Computed values

Crystal & Space group & System & expt. & Theory & Volume [Å³/atom] \\
\hline
orthorhombic BiScGeTe$_4$ & Pnma & - & - & DFT-r2SCAN & 33.7 \\
tetragonal Ta$_3$Ti$_5$ & P4/mmm & - & - & DFT-HSE06 & 17.5 \\
tetragonal NbOs & P4/mmm & - & - & DFT-r2SCAN & 16.0 \\
orthorhombic Nb$_3$CrN$_3$ & Immm & - & - & r2SCAN+rVV10 & 11.2 \\
monoclinic ordered ScGa$_2$Al$_{0.5}$In$_{0.5}$O$_6$ & C2 & - & - & DFT-PBEsol & 11.4 \\
trigonal Zn$_8$Ti$_{12}$N$_9$ & P$\bar{3}$ & - & - & DFT-r2SCAN & 11.7 \\
hexagonal ordered Hf$_{0.5}$Zr$_{0.5}$As$_{0.5}$P$_{0.5}$ & P$\bar{6}$m2 & - & - & TM & 18.7 \\
rhombohedral SrPt$_2$Ga & R$\bar{3}$m & - & - & DFT-r2SCAN & 19.2 \\
trigonal MgCu$_5$S$_5$Se & P3m1 & (0001) in-plane biaxial strain of -1.5% & - & MS-PBEl & 18.5 \\
tetragonal NiPt$_6$Ga & P4/mmm & - & - & DFT-r2SCAN & 14.7 \\
orthorhombic Ga$_5$As$_2$PS$_3$ & Pmm2 & - & - & DFT-r2SCAN & 22.4 \\
WSi & P213 & - & - & LAK & 14.6 \\
monoclinic CsAcCoO$_4$ & P2$_1$/m & - & - & r2SCAN+U & 20.3 \\
monoclinic K$_6$AlVO$_6$ & Cm & - & - & r2SCAN+U & 17.6 \\
orthorhombic TlCeAgS$_3$ & Cmcm & - & - & r2SCAN+rVV10 & 24.5 \\
hexagonal ScPo & P6$_3$/mmc & - & - & DFT-r2SCAN & 28.1 \\
tetragonal Ni$_4$In$_2$Sn$_5$Bi & P$\bar{4}$2m & - & - & DFT-HSE06 & 20.3 \\
SnGe3 & Imm2 & - & - & DFT (LDA) & 24.5 \\
triclinic Pd$_2$CoNiSb$_8$ & P$\bar{1}$ & (001) in-plane biaxial strain of -0.75% & - & DFT-HSE06 & 21.1 \\
orthorhombic FrKHfO$_3$ & Cmcm & - & - & DFT-r2SCAN & 20.3 \\
monoclinic Hf$_3$CoSi$_3$ & C2/m & - & - & DFT-r2SCAN & 15.9 \\
monoclinic Zr$_2$Ni$_2$InSb & Pm & - & - & DFT-r2SCAN & 19.0 \\
tetragonal Rb$_2$Cu$_2$TiS$_4$ & P4$_2$/mcm & - & volume = 22.95 Å³/atom (153 K, diffraction) & vdW-DF3-opt2 & 22.5 \\
Ru5Ir & P-62m & - & - & DFT-HSE06 & 13.3 \\